Simulation summary

| Formula | Symmetry | System | lab value | Method | Remark | Result |
|---|---|---|---|---|---|---|
| Ca₂TiSnSi₂O₁₀ | P-1 | oxygen vacancy, on the 2i (0.27, 0.39, 0.6) site | - | r²SCAN with HSE06 band edges | further charges may be stable | zero-phonon line for hole capture in charge state 0 3.24 eV; lattice reorganization energy λ (h⁺ capture, initial q = 0) 1.77 eV; mean phonon energy Eph for capture of a hole by the 0 charge state 45 meV; classical barrier height Eb for nonradiative h⁺ capture at q = 0 0.31 eV; luminescence band maximum for radiative capture of a hole by the defect with charge 0 1.47 eV; emission bandwidth at 300 K for hole capture by a center of charge 0 0.79 eV |
| SrAg₂Zn | Cmcm | - | - | r²SCAN | - | formation energy -0.24 eV per atom |
| Hf5Co2Pt | I4/mcm | - | - | r²SCAN | - | σ_abs/V for a small spherical nanoparticle in water at λ = 400–700 nm 14 μm²/μm³; σ_abs/V for a small spherical nanoparticle in water at λ = 700–1350 nm 4.4 μm²/μm³ |
| Ho₄Ni₂InGe₄ | C2/m | - | - | r²SCAN | - | real part of the dielectric constant at a wavelength of 633 nm 5.8; dielectric loss factor ε″ at 633 nm wavelength 21 |
| TiP-type HfAs | P63/mmc | - | - | r²SCAN | - | Drude plasma frequency 3.1 eV; root-mean-square Fermi velocity 0.48 ×10⁶ m/s; Fermi-level density of states g(EF) summed over spin 0.31 per eV per atom; electron–phonon coupling constant λ 0.26; transport EPC parameter 0.31; energy below which phonons contribute 50% of the transport coupling constant λtr 13 meV |
| CaGa2S2Se2 | Cccm | - | - | HSE12 | - | lowest Γ-point phonon frequency excluding acoustic modes (imaginary reported as negative) 52.79 cm⁻¹ |
| Fm-3m SrS(100) on Pnma ThS2(100) | - | - | - | r²SCAN+rVV10 | - | ideal work of separation (W_sep) 0.334 J m-2; shortest interatomic distance across the interface 3.19 Å; interface dipole -0.636 eV |
| RbLiTeBr₆ | P312 | - | - | PBEsol | - | V/N 35.7 Å3/atom |
| CuHfN₂ | P3m1 | - | - | r²SCAN | - | formation energy -0.74 eV per atom |
| WFe4Ni15 | P4/mmm | - | - | r²SCAN | - | dNN(Fe–Ni) 2.46 Å; shortest Ni–Ni bond length 2.48 Å; dNN(W–Ni) 2.50 Å |
| ordered Sc₀.₆Ga₀.₄N | C2/m | - | - | PBEsol | - | lowest Γ-point phonon frequency excluding acoustic modes (imaginary reported as negative) 112.9 cm⁻¹; mean clamped-ion dielectric constant 9.468; average lattice thermal conductivity at 300 K 5.247 W/m·K; mean κ_lat of the monoisotopic crystal at T = 300 K 5.256 W/m·K; isotropically averaged refractive index n(λ → ∞) 3.077 |
| HfCo₂Ga | Pm-3m | - | - | PBEsol+DMFT | - | maximum PM-phase persistent d-shell moment 0.327 μB; maximum short-time (τ = 0) d-shell moment 1.426 μB; m*/m_band 1.543 |
| A15 niobium-germanium | - | - | volume 17.25 Å³/atom (diffraction) | r²SCAN | - | V/N 17.0 Å3/atom |
| Al2GeSe | I-42d | - | - | r²SCAN | - | average energy of the polar longitudinal-optic modes 39 meV |
| TaV2Au2 | I4/mmm | - | - | r²SCAN | - | formation energy -0.13 eV per atom |
| Sr₆Mn₃FeO₁₄ | Amm2 | - | - | r²SCAN+U | - | Fermi-level DOS projected onto Sr 4d orbitals (per eV per Sr atom) 0.003; Fermi-level DOS projected onto Mn 3d orbitals (per eV per Mn atom) 0.030; Fermi-level DOS projected onto Fe 3d orbitals (per eV per Fe atom) 0.20; Fermi-level DOS projected onto O 2p orbitals (per eV per O atom) 0.061 |